Q: What does r2SCAN give for Ga1 Ge1 Ir1 in F-43m?
A: The energy above the convex hull is 115 meV atom⁻¹, the cohesive energy (E_coh) is 4.91 eV per atom, the DOS at the Fermi level is 0.55 per eV per atom, the band-structure Sommerfeld coefficient γ_band is 3.93 mJ/(mol K²), the calculated density is 10.83 g/cc and the formation energy with SOC is -0.292 eV per atom.

Q: What does r2SCAN give for Al4 Ir1 La2 Rh1 in Amm2?
A: The energy above the convex hull is 1 meV atom⁻¹, the cohesive energy (E_coh) is 5.20 eV per atom, the DOS at the Fermi level is 0.63 per eV per atom, the band-structure Sommerfeld coefficient γ_band is 11.84 mJ/(mol K²), the calculated density is 6.79 g/cc and the formation energy with SOC is -0.852 eV per atom.

Q: What does r2SCAN give for Ag4 Ca1 Mg2 Sr1 in R-3m?
A: The energy above the convex hull is 35 meV atom⁻¹, the cohesive energy (E_coh) is 2.57 eV per atom, the DOS at the Fermi level is 0.46 per eV per atom, the band-structure Sommerfeld coefficient γ_band is 8.64 mJ/(mol K²) and the calculated density is 5.11 g/cc.

Q: What does r2SCAN give for Zr2RhAu6 in C2/m?
A: The energy above the convex hull is 58 meV atom⁻¹, the cohesive energy (E_coh) is 4.63 eV per atom, the DOS at the Fermi level is 0.37 per eV per atom, the band-structure Sommerfeld coefficient γ_band is 7.92 mJ/(mol K²), the calculated density is 15.2 g/cc and the formation energy with SOC is -0.502 eV per atom.

Task: estimate the r2SCAN result for Au7 Sn5 in P-1.
Answer: energy above the convex hull 72 meV atom⁻¹, cohesive energy (E_coh) 3.39 eV per atom, DOS at the Fermi level 0.36 per eV per atom, band-structure Sommerfeld coefficient γ_band 10.2 mJ/(mol K²), calculated density 12.31 g/cc and formation energy with SOC -0.031 eV per atom

Task: estimate the r2SCAN result for Au6 Ca1 Ga4 in P-6.
Answer: energy above the convex hull 55 meV atom⁻¹, cohesive energy (E_coh) 3.43 eV per atom, DOS at the Fermi level 0.26 per eV per atom, band-structure Sommerfeld coefficient γ_band 6.6 mJ/(mol K²), calculated density 11.3 g/cc and formation energy with SOC -0.357 eV per atom

Q: What does r2SCAN give for In4 La5 Mg4 in I4/m?
A: The energy above the convex hull is 61 meV atom⁻¹, the cohesive energy (E_coh) is 3.22 eV per atom, the DOS at the Fermi level is 0.62 per eV per atom, the band-structure Sommerfeld coefficient γ_band is 19.1 mJ/(mol K²) and the calculated density is 5.35 g/cc.

Q: What does r2SCAN give for Al2 Co2 Fe1 Ir1 Mn2 in P-4m2?
A: The energy above the convex hull is 129 meV atom⁻¹, the cohesive energy (E_coh) is 4.73 eV per atom, the DOS at the Fermi level is 0.46 per eV per atom, the band-structure Sommerfeld coefficient γ_band is 8.72 mJ/(mol K²), the calculated density is 8.86 g/cc and the formation energy with SOC is -0.371 eV per atom.

Task: estimate the r2SCAN result for La4 O1 Sn2 in P21/m.
Answer: energy above the convex hull 46 meV atom⁻¹, cohesive energy (E_coh) 5.06 eV per atom, DOS at the Fermi level 0.38 per eV per atom, band-structure Sommerfeld coefficient γ_band 6.23 mJ/(mol K²), calculated density 6.28 g/cc and formation energy with SOC -1.478 eV per atom

Task: estimate the r2SCAN result for Ta4Ir5In in Pmmm.
Answer: energy above the convex hull 61 meV atom⁻¹, cohesive energy (E_coh) 7.54 eV per atom, DOS at the Fermi level 0.67 per eV per atom, band-structure Sommerfeld coefficient γ_band 15.9 mJ/(mol K²), calculated density 18.61 g/cc and formation energy with SOC -0.551 eV per atom

Q: What does r2SCAN give for Na2 Nb2 O7 Yb1 in Imm2?
A: The energy above the convex hull is 77 meV atom⁻¹, the cohesive energy (E_coh) is 5.87 eV per atom, the DOS at the Fermi level is 0.45 per eV per atom, the band-structure Sommerfeld coefficient γ_band is 12.6 mJ/(mol K²), the calculated density is 5.46 g/cc and the formation energy with SOC is -2.798 eV per atom.

Task: estimate the r2SCAN result for Cr1 Cu2 Pd2 in C2/m.
Answer: energy above the convex hull 41 meV atom⁻¹, cohesive energy (E_coh) 3.98 eV per atom, DOS at the Fermi level 0.41 per eV per atom, band-structure Sommerfeld coefficient γ_band 4.90 mJ/(mol K²) and calculated density 9.60 g/cc

Measurements on Ba1 Ge3 (I4/mmm) find a Sommerfeld coefficient of 6.32 mJ/(mol K²) (from the heat capacity, on a polycrystal).
Q: What does r2SCAN give for Ba1 Ge3 in I4/mmm?
A: The energy above the convex hull is 142 meV atom⁻¹, the cohesive energy (E_coh) is 3.75 eV per atom, the DOS at the Fermi level is 0.39 per eV per atom, the band-structure Sommerfeld coefficient γ_band is 3.72 mJ/(mol K²) and the calculated density is 5.99 g/cc.

Task: estimate the r2SCAN result for LiLa2Ge4Si2 in Cmmm.
Answer: energy above the convex hull 185 meV atom⁻¹, cohesive energy (E_coh) 4.23 eV per atom, DOS at the Fermi level 0.27 per eV per atom, band-structure Sommerfeld coefficient γ_band 5.76 mJ/(mol K²) and calculated density 5.44 g/cc

Task: estimate the r2SCAN result for As3 Ca2 Rh4 Zr1 in P-4m2.
Answer: energy above the convex hull 67 meV atom⁻¹, cohesive energy (E_coh) 4.96 eV per atom, DOS at the Fermi level 0.42 per eV per atom, band-structure Sommerfeld coefficient γ_band 9.9 mJ/(mol K²) and calculated density 7.32 g/cc

Task: estimate the r2SCAN result for Rh7Pd in Fm-3m.
Answer: energy above the convex hull 55 meV atom⁻¹, cohesive energy (E_coh) 5.22 eV per atom, DOS at the Fermi level 1.48 per eV per atom, band-structure Sommerfeld coefficient γ_band 28.00 mJ/(mol K²) and calculated density 12.38 g/cc